DFT results

calcium silicide (Ca₃Si₄) [#176] by DFT (r2SCAN) → enthalpy of formation -0.5 eV/atom [experiment: formation enthalpy = -284.2 kJ/mol (powder, 298 K, Knudsen effusion mass spectrometry and microbalance)]
Fe4CoRh [C2/m] by DFT (r2SCAN) → second-order elastic constant C46 0.5 GPa
ZrCoIrIn intermetallic [#216] by DFT (r2SCAN) → bare Drude plasma energy 3.37 eV, first (lowest) plasmon energy 14.20 eV, solar energy absorption of an opaque layer 53 %, light transmittance τ_v of a 10 nm layer 23 %, average interband dielectric loss factor ε″ over the 800–2500 nm band 19
SrAuZn₂In intermetallic [#44] by DFT (r2SCAN) → spectral reflectance R(λ) at 450 nm 53 %, spectral reflectance R(λ) at 550 nm 70 %, spectral reflectance R(λ) at 633 nm 72 %, spectral reflectance R(λ) at 650 nm 72 %
TaW3 [P2/m] by DFT (r2SCAN) → largest phonon frequency in the Brillouin zone 227 cm^-1, average phonon frequency ⟨ω⟩ 163 cm^-1, Debye temperature θ_D from the average phonon frequency 312 K, width of the largest phonon bandgap 0 cm^-1, vibrational energy at 0 K 30.2 meV per atom, isochoric specific heat capacity (298 K) 0.129 J/(g K)
P-4m2 InGaP2(100) [zincblende (110)] on P4/nmm BaZrN2(001) by r2SCAN+rVV10 → separation work 0.61 J m-2, shortest film–substrate distance 2.22 angstrom, interfacial dipole 2.09 eV
lanthanum scandium telluride (LaScTe₂) [#160] by r2SCAN+rVV10 → fractional change in magnetic moment per fractional change in volume 5.48, bulk modulus 62.5 GPa
Ag₅Zn intermetallic [#8] by DFT (r2SCAN) → DOS(E_F) 0.26 per eV per atom
Mg₂TeS [#156], Mn_{Mg}, Wyckoff site 1b, x = 1/3, y = 2/3, z = 0.44 by r2SCAN+rVV10 with HSE06 band edges → zero-phonon line for electron capture in charge state +1 2.19 eV, lattice relaxation energy for electron capture by the +1 charge state 0.24 eV, average vibrational quantum for electron capture by a centre of charge +1 31 meV, photoluminescence peak energy for radiative recombination of a conduction-band electron with the defect in charge state +1 1.95 eV
AgAl5Se8 [C2] by DFT (r2SCAN) → K/G 1.85, v_l 4.14 km/s, transverse wave speed c_T 2.32 km/s, average speed of sound 2.58 km/s, Debye characteristic temperature 263 K, amorphous limit of the lattice thermal conductivity 0.57 W/m-K
Sc₅Rh₄Ag intermetallic [#123] by DFT (r2SCAN) → d_NN(Sc–Rh) 2.77 angstrom, d_NN(Sc–Ag) 2.98 angstrom
Rh₂CrSn intermetallic [#139] by DFT (r2SCAN) → net magnetic moment μ 0.0 μB per atom